{"compound": "AlSiP", "space_group": "R3m", "method": "r2SCAN + SOC", "S (undoped, 900 K) [uV/K]": -282}
{"compound": "In4GaP5", "space_group": "I-4", "method": "ensemble Monte Carlo (on r2SCAN's valleys corrected by HSE06)", "relative decrease in electron velocity between the peak-velocity field and twice that field [%]": 35, "electron peak velocity v_peak [10⁷ cm/s]": 2.38, "E-field to attain 90% of max. electron velocity [kV/cm]": 9.0, "Monte Carlo electron mobility along the field [cm²/(V s)]": 4300, "electric field at peak electron drift velocity [kV/cm]": 12, "average electron energy at 100 kV/cm [eV]": 0.842}
{"compound": "Ta2RuPt", "space_group": "C2/m", "method": "r2SCAN", "450 nm reflectance [%]": 51, "550 nm reflectance [%]": 56, "633 nm reflectance [%]": 57, "650 nm reflectance [%]": 58}
{"compound": "Hf5CN4", "space_group": "R-3m", "method": "r2SCAN", "small-sphere absorption in water over the 400–700 nm range [μm²/μm³]": 57, "small-sphere absorption in water over the 700–1350 nm range [μm²/μm³]": 0.88}
{"compound": "Ce2Pd3Ge5", "space_group": "Ibam", "method": "r2SCAN", "magnetic moment per atom [Bohr magnetons per atom]": 0.0}
{"compound": "MgC2S2O6F6", "space_group": "R-3", "system": "holes", "method": "HSE06 + SOC", "remark": "The holes are so heavy that they may hop rather than move in bands, which the calculation assumes", "Seebeck coefficient S at T = 900 K and doping concentration 1e+18 cm⁻³ [uV/K]": 891, "Seebeck coefficient S at T = 900 K and doping concentration 1e+19 cm⁻³ [uV/K]": 692, "Seebeck coefficient S at T = 900 K and doping concentration 1e+20 cm⁻³ [uV/K]": 494, "Seebeck coefficient S at T = 900 K and doping concentration 1e+21 cm⁻³ [uV/K]": 293}
{"compound": "BaYTe2", "space_group": "R-3m", "method": "r2SCAN+rVV10", "Ba 5d partial density of states at the Fermi level per eV per Ba atom": 0.53, "Y 4d partial density of states at the Fermi level per eV per Y atom": 1.02, "Te 5s partial density of states at the Fermi level per eV per Te atom": 0.003, "Te 5p partial density of states at the Fermi level per eV per Te atom": 0.063}
{"compound": "CuMnInSe3", "space_group": "Cm", "method": "r2SCAN+rVV10", "hole effective mass along the b axis [m_0]": 0.35, "hole effective mass along the c axis [m_0]": 2.5}
{"compound": "MgZrNiPt", "space_group": "F-43m", "method": "r2SCAN", "single-crystal elastic constant C11 [GPa]": 182, "single-crystal elastic constant C12 [GPa]": 127, "single-crystal elastic constant C44 [GPa]": 71.0}
{"compound": "Ba2AlBiO6", "space_group": "Fm-3m", "method": "r2SCAN", "average volume per atom [Å³ per atom]": 13}
{"compound": "Y3Au3Sb4", "space_group": "I-43d", "system": "Sb vacancy (VSb), in the growth that favours it most", "method": "r2SCAN with HSE06 band edges", "remark": "further charges may be stable", "formation energy (charge +1, Fermi level at VBM) [eV]": 1.54, "formation energy (charge 0, Fermi level at VBM) [eV]": 2.18, "formation energy (charge -1, Fermi level at VBM) [eV]": 2.93, "formation energy (charge -2, Fermi level at VBM) [eV]": 3.85, "formation energy (charge -3, Fermi level at VBM) [eV]": 4.87}
{"compound": "Tl2S", "space_group": "R3", "system": "on the r2SCAN+rVV10 structure", "method": "r2SCANh", "calculated band gap [eV]": 1.6, "observed": "band gap 1.12 eV (anti-CdI2-type superstructure, optical absorption)"}